Simulation summary

rhombohedral Po2SrTl2 in #166
functional: r2SCAN+rVV10
Sr-site Vzz: 0.29 ×10²¹ V/m²
strontium electric field gradient (EFG) asymmetry parameter: 0.00
magnitude of the Sr quadrupole coupling constant: 2.11 MHz
highest ν_NQR(Sr): 0.351 MHz
Tl-site Vzz: 0.32 ×10²¹ V/m²
thallium electric field gradient (EFG) asymmetry parameter: 0.00

Ti2In3 in P4/m
functional: r2SCAN
enthalpy of formation: -0.21 eV atom⁻¹

I4/mmm Rb2HgO2 (001) grown on P21/c ZrO2 (111)
functional: r2SCAN+rVV10
work of separation: 0.260 J m-2
shortest film–substrate distance: 2.86 Å
interfacial dipole shift: -0.469 eV

Co2Fe0.75Mn0.25Al in Fm-3m, random alloy
functional: r2SCAN
enthalpy of formation: -0.39 eV atom⁻¹

tetragonal Cl4Zr in #121
functional: r2SCAN+D3(BJ)
remark: without LO-TO splitting
ω_max(Γ): 406 cm-1

YRhO3 in Pnma
functional: r2SCAN
remark: or more
maximum directional electron effective mass: 50 m_0

monoclinic Hg3Se3TeZn in #6
functional: PBEsol
calculated bandgap energy: 0.00 eV

cubic IrRuSnZn in #216
functional: r2SCAN
enthalpy of formation: -0.19 eV atom⁻¹

hexagonal Re3Ti in #194
functional: PBEsol+DMFT at 600 K with a fixed double counting
minimum of the magnetic-ion character at the VBM and at the CBM (DMFT, 0 if gapless or if the gap is set by a wide band): 0.00 %

orthorhombic La2S5Sn in #55
functional: HSE06 with spin–orbit coupling
intrinsic Seebeck coefficient along the a axis at 900 K: 42 μV/K
intrinsic Sbb(300 K): -843 μV/K
intrinsic Sbb(600 K): -470 μV/K
intrinsic Sbb(900 K): -355 μV/K

Cs2Co2PtSe4 in Fmmm
functional: r2SCAN+rVV10
electron effective mass for density of states calculations: 2.6 m_0
electron effective density of states (Nc) at 300 K: 1.1e+20 cm⁻³
energy separation to the next conduction band of the same spin: 0.56 eV
effective mass of a hole (m*h): 5.1 m_0
valence band DOS mass: 7.6 m_0
300 K effective density of valence-band states NV: 5.3e+20 cm⁻³

rhombohedral NpO4Pr2Se in #166
functional: r2SCAN+U
highest zone-centre vibrational wavenumber excluding the longitudinal-optical (LO) shift: 542 cm-1
fraction of the total IR intensity in the strongest line: 43 %
maximum IR mode intensity: 2883 km/mol per formula unit
volume-normalised total infrared band strength: 47.76 km/mol per Å³
ν (strongest IR line): 275 cm-1

triclinic Ca3Mn3N5 in #2
functional: r2SCAN
enthalpy of formation: -0.86 eV atom⁻¹

tetragonal CoMgSn4 in #140
functional: r2SCAN
calculated bandgap energy: 0.00 eV

cubic Ho3Os4Si13 in #223
functional: r2SCAN
single-crystal elastic constant C11: 282 GPa
single-crystal elastic constant C12: 88.8 GPa
single-crystal elastic constant C44: 93.2 GPa

La2Rh4Ge3Sb in P-4m2
functional: r2SCAN
colour parameter L*: 73
CIE 1976 a* coordinate: 1
colour coordinate b*: 4
C* (CIELAB color): 4

La2PdPt in Amm2
functional: r2SCAN
single-crystal elastic constant C44: 15.9 GPa
single-crystal elastic constant C55: 31.7 GPa
single-crystal elastic constant C66: 24.9 GPa

orthorhombic O4SbSn in #65
functional: r2SCAN
electronic contribution to the dielectric constant: 6.32
ε_ion: 20.1
index of refraction: 2.51
birefringence magnitude: 0.424
below-bandgap Fresnel reflectance: 0.186
electronic dipole polarizability: 11.7 Å³ per formula unit

tetragonal Ba2Ga3InSn4 in #115
functional: r2SCAN
plasma frequency: 5.18 eV
rms electron group velocity at EF: 9.12 ×10⁵ m/s
λ × ρ0: 18.8 ×10⁻¹⁶ Ω m²
minimum plasma energy ħω_p: 1.42 eV
maximum plasma energy ħω_p: 6.27 eV
ρλ product along the best axis: 13.2 ×10⁻¹⁶ Ω m²

tetragonal FLi5Te4 in #82, start: r²SCAN
functional: G0W0 from r2SCAN
hot-hole lifetime at 2 eV (G0W0): 1.6 fs
G0W0 hole inelastic mean free path at 2 eV: 0.8 nm
electron λ_inel (5 eV, G₀W₀): 2.2 nm

orthorhombic FeGeHf in #62
functional: r2SCAN
enthalpy of formation: -0.56 eV atom⁻¹

B2 GaRu in #221
functional: HSE06
enthalpy of formation: -0.44 eV atom⁻¹
experimental value: formation enthalpy -70.8 kJ/mol (by direct synthesis calorimetry)

tetragonal Mo2N2RuSi in #99
functional: PBEsol
volume per atom: 11.2 Å^3/atom

amorphous Ge43Si21S36
functional: r2SCAN+rVV10
remark: a learned potential made the glass
volumetric mass density: 3.409 g/cm^3
Young's modulus (Y): 50.426 GPa
average number of nearest neighbors per atom: 3.257
mean bond length: 2.341 Å
formation energy per atom: -0.161 eV atom⁻¹